First-principles data

At the r2SCAN+U level, Tl3Fe2Mo2O13 (Cm) shows a volume of 13.5 Å³ per atom. At the a learned potential, quasi-harmonic to first order, on a structure that the potential relaxed and DFT didn't level, Zr5BeBi3 (P6_3/mcm) shows a thermal expansion along c at 300 K by a learned potential of 10.8 10⁻⁶/K. According to r2SCAN+D4, CH2I2 (Fmm2) has a magnetic moment of 0.00 μB per atom. According to r2SCAN+U, NaCoZr2F11 (C2/m) has a density of 3.67 g/cm³ and an energy above competing phases of 6 meV/atom. At the r2SCAN level, BaInSn (P-6m2) shows a phonon-limited resistivity at 300 K along the best direction in r2SCAN of 65.14 μΩ cm, a ratio of the highest to the lowest resistivity by direction in r2SCAN of 2.41, a phonon-limited resistivity at 77 K by Ziman's formula of 24.21 μΩ cm, a rise of the phonon-limited resistivity with temperature at 300 K in r2SCAN of 0.34 % per K, a Drude lifetime of the electrons at 300 K in r2SCAN of 7.4 fs and a plasma energy in r2SCAN of 2.48 eV. At the PBE level, HfNbMo (P4_122) shows a computed band gap of 0.00 eV. At the r2SCAN level, VMn (Pm-3m) shows a shear modulus of 83 GPa and a Young's modulus of 189 GPa. According to r2SCAN, of the electrons alone, at long wavelengths, fergusonite LuTaO4 (C2/c) has a refractive index of 2.099 and a birefringence of 0.120. According to r2SCAN, MoO3·H2O (P2_1) has a depth of the polar well of 19.1 meV per atom and a barrier to reversing the polarisation of 19.1 meV per atom. At the r2SCAN level, C substituting for N (site 2 of 2) in beta-Ge3N4 (P63/m) (1 in 16) shows a computed gap between filled and empty levels of 1.277 eV. According to r2SCAN, Na2PdH6 (P4_2/mnm) has a density of 2.48 g/cm³, an energy above competing phases of 108 meV/atom and a cohesive energy of 2.39 eV/atom. At the PBEsol level, GaAlP2 (P3m1) (at 2 gigapascals) shows a change in volume of -2.197 %. At the r2SCAN+rVV10 level, RbVCl3 (P6_3/mmc) shows a bulk modulus of 24 GPa. At the r2SCAN+U level, inverse spinel MgFe2O4 (Imma) shows a computed band gap of 1.83 eV. At the r2SCAN level, CeNi2P2 (I4/mmm) shows a density of 7.20 g/cm³, an energy above competing phases of 36 meV/atom, a cohesive energy of 5.08 eV/atom and a states at Fermi level of 0.48 per eV per atom. According to r2SCAN, ZrHf3C4 (Pmmm) has a density of states within about 0.2 eV of the Fermi level of 0.121 states/eV per atom. According to PBE, Tm2AlSi2 (Immm) has a volume of 19.6 Å³ per atom. In experiments on it, the volume is 19.32 Å³/atom (diffraction). At the revTPSS level, B2NAs (P-4m2) shows a formation energy of 0.11 eV per atom. At the optB86b-vdW level, SbSBr (Pnma) shows a volume of 26.6 Å³ per atom. As measured, it has a volume of 26.01 Å³/atom (diffraction). At the r2SCAN+rVV10 level, Na2SnCl4 (Cmmm) shows a magnetic moment of 0.00 μB per atom. According to PBEsol, c-BAs (-1.2% (001) biaxial strain) has a bulk modulus of 152 GPa. Experiment gives unstrained BAs (cubic, F-43m) a bulk modulus of 148 GPa. At the PBEsol level, the (001) surface of Na3PS4 (I-43m) (10.4 Å film) shows a surface electron affinity of 3.31 eV. At the HSE06 level, Ba2SrPbO (P4/mmm) (+1.2% biaxial strain in the (001) plane) shows a computed band gap of 0.18 eV. According to rev-vdW-DF2, Tl2Cu3O4 (I4/mmm) has a density of 7.13 g/cm³, an energy above competing phases of 57 meV/atom and a states at Fermi level of 0.39 per eV per atom.